Simulation summary

| compound | symmetry | system | observed | functional | remark | result |
|---|---|---|---|---|---|---|
| Pd9ZnBi2 | P4/mmm | - | - | DFT-LDA | - | average DOS within approximately ±0.4 eV of the Fermi level 0.504 states/eV per atom |
| Sr2ZnO3 | Pnma | conduction-band electrons | - | r2SCAN+SOC | - | Seebeck coefficient at 900 K and a carrier concentration of 1e+18 cm⁻³ -502 uV/K; Seebeck coefficient at 900 K and a carrier concentration of 1e+19 cm⁻³ -306 uV/K; Seebeck coefficient at 900 K and a carrier concentration of 1e+20 cm⁻³ -131 uV/K |
| Ba2O(SeO4) | P21/c | - | - | r2SCAN+rVV10 | - | average volume per atom 18 Å³/atom |
| Fr2CO3·3H2O | P2/c | - | - | r2SCAN meta-GGA | - | main component Vzz of the EFG tensor at Fr -8.90 ×10²¹ V/m²; Fr quadrupolar asymmetry parameter ηQ 0.62; main component Vzz of the EFG tensor at C 3.01 ×10²¹ V/m²; C quadrupolar asymmetry parameter ηQ 0.26 |
| Ca3Zn4Si2 | C2/m | - | - | r2SCAN meta-GGA | - | Drude plasma frequency 3.81 eV; Fermi-surface rms average of vF 6.25 ×10⁵ m/s; electrical resistivity times electron MFP 22.5 ×10⁻¹⁶ Ω m²; min. plasma freq. 3.08 eV; max. plasma freq. 4.37 eV; ρλ along the most favorable axis 16.5 ×10⁻¹⁶ Ω m² |
| Ba2AgGa3Al4 | P-4m2 | neutral Ga monovacancy (V_Ga), 1b site (0.5, 0.5, 0), under Ga-rich conditions | - | r2SCAN meta-GGA | ends as Al on Ga's site beside a vacancy of Al | ΔEf without atomic relaxation 1.93 eV; Δμ_tot 0.0 μ_B |
| rock salt RbH | Fm-3m | - | cohesive energy = 1.82 eV per atom, density = 2.6 g/cm³ (rock salt, direct determination) | r2SCAN+rVV10 | - | E_above_hull 0.0 meV per atom; cohesive energy of the solid 1.86 eV per atom; calculated density 2.73 g/cm3 |
| Nb5Ag | Cmmm | +3% uniaxial strain along [100] | - | MACE-MPA-0 (machine-learned potential) | - | min. optical phonon freq. at Γ (imag. as negative) 69.71 cm-1 |
| MgAl2TiO6 | P-3m1 | - | - | SevenNet-0 (machine-learned potential) | - | elastic stiffness c44 11.94 GPa; isotropic Poisson ratio (VRH) 0.244 |
| CuIrTeO6 | P-31c | - | - | HSE06 hybrid DFT | - | calculated band gap Eg 0.3 eV |
| Mg2PtAu6 | C2/m | - | - | r2SCAN meta-GGA | - | average volume per atom 17 Å³/atom |
| AgIn2PSe2 | I-4m2 | holes | - | r2SCAN+SOC | The undoped crystal's own electrons and holes change the coefficient by 10 μV/K or more up to 10¹⁹ per cm³ at 600 K and up to 10¹⁹ at 900 K, and the second set's often at heavier doping and lower temperature too. Those values, of which some even have their sign reversed, hang on the gap, and on giving electrons and holes the same relaxation time. r2SCAN usually makes a gap too narrow. HSE06 gives these bands a gap of 0.81 eV | Seebeck coefficient at 900 K and a carrier concentration of 1e+18 cm⁻³ -127 uV/K; Seebeck coefficient at 900 K and a carrier concentration of 1e+19 cm⁻³ 145 uV/K; Seebeck coefficient at 900 K and a carrier concentration of 1e+20 cm⁻³ 327 uV/K; Seebeck coefficient at 900 K and a carrier concentration of 1e+21 cm⁻³ 162 uV/K |
| Ti3Se4 | P6_3/m | - | - | r2SCAN meta-GGA | - | calculated density 5.00 g/cm3; energy above the convex hull of competing phases -31 meV per atom; cohesive energy of the solid 4.82 eV per atom; D(EF) 0.38 per eV per atom |
| ThICl | P2_1/m | - | - | r2SCAN+rVV10 | - | shortest Th–Cl bond length 2.89 Å; shortest Th–I bond length 3.21 Å |
| BaLaAuS3 | Pnma | - | - | r2SCAN+rVV10 | - | E_above_hull 40 meV per atom; cohesive energy of the solid 5.13 eV per atom; calculated density 6.31 g/cm3; energy of formation including the spin-orbit interaction -1.879 eV per atom |
| ZnAl2Te2Se2 | P1 | - | - | HSE06 hybrid DFT | - | calculated band gap Eg 2.8 eV |
| CeAg2Si2 | I4/mmm | - | - | r2SCAN meta-GGA | - | heat of formation -0.5 eV per atom |
| Cd3MnO4 | I4/mmm | - | - | r2SCAN+U | - | average volume per atom 13 Å³/atom |
| KNa2P3O9 | P-1 | - | - | r2SCAN meta-GGA | - | E_above_hull 1 meV per atom; cohesive energy of the solid 5.00 eV per atom; calculated density 2.69 g/cm3 |
| chalcopyrite CuInS2 | - | - | formation enthalpy = -221.7 kJ/mol | r2SCAN meta-GGA | - | heat of formation -0.6 eV per atom |
| MgAu2HF11 | P2_1/c | - | - | HSE06 hybrid DFT | - | calculated monolayer band gap 4.32 eV |
| cubic CsSnI3 | Pm-3m | - | - | r2SCAN+SOC | - | energy separation of the spin-split valence bands 0.00 meV; spin-splitting parameter α of the valence band 0.00 eV Å; spin-splitting energy ΔE (CB) 0.00 meV; spin-splitting parameter α of the conduction band 0.00 eV Å |
| SrCuAu4Zn2 | R-3m | - | - | r2SCAN meta-GGA | - | ρλ along the worst axis 46.6 ×10⁻¹⁶ Ω m² |
| Ca5Bi2As | Pnma | - | - | r2SCAN+rVV10 | - | avg. Bader charge (Ca) 1.33 e; avg. Bader charge (Bi) -2.09 e; avg. Bader charge (As) -2.15 e |
| K2Na4Be2O5 | P42/mnm | at 300 K | - | r2SCAN meta-GGA | - | heat-carrier mean free path (median) 22 nm; median phonon group velocity (heat-carrying modes) 3.2 km/s; median lifetime of the phonons responsible for heat conduction 5.9 ps |
| LaCu8Al4 | I4/mmm | - | - | r2SCAN meta-GGA | - | La 5d partial density of states at the Fermi level per eV per La atom 1.01; La 4f partial density of states at the Fermi level per eV per La atom 0.067; Cu 3d partial density of states at the Fermi level per eV per Cu atom 0.11; Al 3p partial density of states at the Fermi level per eV per Al atom 0.39 |
| TiIr2Be | Fm-3m | - | - | HSE06 hybrid DFT | - | calculated band gap Eg 0.3 eV |
| NaEuMo2O8 | I-4 | - | - | r2SCAN meta-GGA | - | calculated lowest direct bandgap 0.56 eV |
| AgZn2AlS4 | I-42m | Yb on Ag's site | - | r2SCAN with HSE06 band edges | - | number of singly occupied orbitals in the +2 charge state 1; number of singly occupied orbitals in the +1 charge state 0.00 |
| CuPO3F·2H2O | P2_1/c | - | - | r2SCAN+U+rVV10 | - | main component Vzz of the EFG tensor at Cu -17.7 ×10²¹ V/m²; Cu quadrupolar asymmetry parameter ηQ 0.96; absolute value of eQV_zz/h at the copper nucleus 94.1 MHz; max. NQR freq. (Cu) 53.8 MHz; main component Vzz of the EFG tensor at P 7.18 ×10²¹ V/m²; P quadrupolar asymmetry parameter ηQ 0.09 |
| Y3RuRh2 | Cmmm | - | - | r2SCAN meta-GGA | - | stiffness coefficient c44 40.1 GPa; stiffness coefficient c55 40.1 GPa; stiffness coefficient c66 59.8 GPa |
| Ag2CuAsSe4 | I-4 | - | - | DFT (PBEsol) | - | heat of formation -0.1 eV per atom |